When Mn substituting for Cu in 2H-CuAlO2 (P63/mmc) (1 in 8) is calculated with SCAN0 (remark: doubtful), the calculated largest energy gap near the Fermi level is 1.456 eV.

When Ag substituting for Ca (site 1 of 3) in breyite (CaSiO3) (P-1) (1 in 6) is calculated with HSE06, the calculated largest energy gap near the Fermi level is 3.396 eV, the calculated HOMO-LUMO gap is 2.182 eV, the total spin magnetic moment of the cell is 1 μ_B and the largest local magnetic moment (spin contribution) is 0.580 μ_B.

We ran DD-RSH-CAM on a neutral Se self-interstitial (Seᵢ) in ordered W₀.₅Mo₀.₅Se₁.₅Te₀.₅ (Pmm2, #25) (24-atom simulation cell) (remark: doubtful: the cells may differ in a second way, such as a distortion that only some of them made, so their differences needn't come from the stated change) and found that its calculated largest energy gap near the Fermi level is 0.689 eV and its calculated HOMO-LUMO gap is 0.689 eV.

We ran HSE06 on a neutral B interstitial in Ga4BAs5 (I-4) (40-atom cell) and found that its calculated largest energy gap near the Fermi level is 1.444 eV and its calculated HOMO-LUMO gap is 0.000 eV.

When In on the Ga site (InGa) in Be₂CuGaTe₄ (I4̄2m, #121) (substituted fraction x = 1/4) is calculated with r2SCAN+D3(BJ), the calculated largest energy gap near the Fermi level is 1.075 eV and the calculated HOMO-LUMO gap is 1.075 eV.

We ran HSE06 on Hf2TiGeO8 (Cmmm) and found that its calculated largest energy gap near the Fermi level is 3.373 eV and its calculated HOMO-LUMO gap is 3.373 eV.

We ran DD-r2SCANH on Cl on the O site (ClO) (1-fold site) in ordered Ba₀.₅Sr₀.₅SO₄ (P3̄m1, #164) (substituted fraction x = 1/24) (remark: doubtful) and found that its calculated largest energy gap near the Fermi level is 5.126 eV.

We ran HSE06 on YIrZn₄ (F4̄3m, #216) and found that its calculated largest energy gap near the Fermi level is 1.011 eV and its calculated HOMO-LUMO gap is 1.011 eV.

We ran LDA on C on the N site (CN) (next to 2 Al, 1 In, 1 Sc and 2 Y) in YScAlInN₄ (Cm, #8) (substituted fraction x = 1/16) and found that its calculated largest energy gap near the Fermi level is 0.732 eV and its calculated HOMO-LUMO gap is 0.037 eV.

When Ge on the Nb site (GeNb) in palmierite-type Ba₃Nb₂O₈ (substituted fraction x = 1/4) is calculated with RS-DDH (remark: doubtful: the run may have ended in a false, metastable or unconverged electronic or spin state), the calculated largest energy gap near the Fermi level is 5.573 eV, the calculated HOMO-LUMO gap is 0.000 eV and the largest local magnetic moment (spin contribution) is 0.377 μ_B.

When Pb on the Ba site (PbBa) in BaCN₂ (R3̄c, #167) (substituted fraction x = 1/12) is calculated with HSE06, the calculated largest energy gap near the Fermi level is 3.321 eV and the calculated HOMO-LUMO gap is 3.321 eV.

We ran HSE06 on a neutral Cs-on-Ag antisite (CsAg) in Cs₂LuAgCl₆ (Fm3̄m, #225) (40-atom simulation cell) and found that its calculated largest energy gap near the Fermi level is 5.247 eV and its calculated HOMO-LUMO gap is 5.247 eV.

We ran optB86b-vdW on beta-CsBiS₂ and found that its calculated largest energy gap near the Fermi level is 1.534 eV and its calculated HOMO-LUMO gap is 1.534 eV. Experiment gives CsBiS2 (P21/c) a band gap of 1.43 eV (β, CsSbS2 type).

When MgZn₅SSe₅ (Cm, #8) is calculated with PBEsol, the calculated largest energy gap near the Fermi level is 1.454 eV and the calculated HOMO-LUMO gap is 1.454 eV.

We ran HSE06 on a neutral vacancy on the Au sublattice (VAu) in BaScAuS₃ (P2₁/m, #11) (48-atom simulation cell) and found that its calculated largest energy gap near the Fermi level is 0.877 eV and its calculated HOMO-LUMO gap is 0.000 eV.

When Ca₃V₂O₈ (C2/m, #12) is calculated with DSH, the calculated largest energy gap near the Fermi level is 7.005 eV and the calculated HOMO-LUMO gap is 7.005 eV. As measured, Ca3V2O8 (R3c) has an optical gap of 3.5 eV (fundamental absorption boundary, optical absorption).

When Cu on the Mg site (CuMg) in huanzalaite (MgWO₄) (with 25% copper) is calculated with r2SCAN+D3(BJ) (remark: doubtful), the calculated largest energy gap near the Fermi level is 1.573 eV. Experiment gives MgWO4 (P2/c) an optical gap of 4.17 eV (at an unstated temperature, by ultraviolet–visible spectroscopy, on a sample made by solid-state reaction).

We ran HSE06 on As on the N site (AsN) (site 1 of 3) in Ga₂AlN₃ (P4̄m2, #115) (substituted fraction x = 1/24) and found that its calculated largest energy gap near the Fermi level is 2.128 eV and its calculated HOMO-LUMO gap is 2.128 eV. When Ga2AlN3 (alloy, P63mc) is measured, the band gap is 4.09 eV (film, photoluminescence peak).

We ran B3LYP on Mg on the Sc site (MgSc) (site 2 of 2) in YSc₂GaN₄ (Pm, #6) (substituted fraction x = 1/8) (remark: doubtful: the moment doesn't fit the electron count, so bands are partly filled on this k-mesh) and found that its calculated largest energy gap near the Fermi level is 2.295 eV, its calculated HOMO-LUMO gap is 0.000 eV, its total spin magnetic moment of the cell is 0.750 μ_B and its largest local magnetic moment (spin contribution) is 0.168 μ_B.

When Au on the vanadium site (Au_V) in α-V₂O₅ (Pmmn, #59) (substituted fraction x = 1/8) is calculated with HSE06 (remark: doubtful), the calculated largest energy gap near the Fermi level is 0.972 eV. Measurements on undoped V2O5 (orthorhombic, Pmmn) find an optical gap of 2.2 eV (single crystal, optical absorption edge).

When a sheet of Ag2HfCl6 is calculated with HSE06, the calculated largest energy gap near the Fermi level is 4.139 eV and the calculated HOMO-LUMO gap is 4.139 eV.

We ran r2SCAN on a neutral vacancy on the Br sublattice (VBr) (site 1 of 2) in Na₂YTlBr₆ (R3, #146) (40-atom simulation cell) and found that its calculated largest energy gap near the Fermi level is 2.917 eV and its calculated HOMO-LUMO gap is 0.914 eV.

When CaSnO₃ (R3̄, #148) is calculated with r2SCAN50, the calculated largest energy gap near the Fermi level is 8.122 eV and the calculated HOMO-LUMO gap is 8.122 eV. In the lab, CaSnO3 (R-3) shows a band gap of 4.4 eV (powder, optical absorption).

We ran B3PW91 on a neutral vacancy on the Li sublattice (VLi) in Cs₂Li₂ThSe₄ (C2/m, #12) (27-atom simulation cell) and found that its calculated largest energy gap near the Fermi level is 2.472 eV, its calculated HOMO-LUMO gap is 0.428 eV, its total spin magnetic moment of the cell is 1 μ_B and its largest local magnetic moment (spin contribution) is 0.277 μ_B.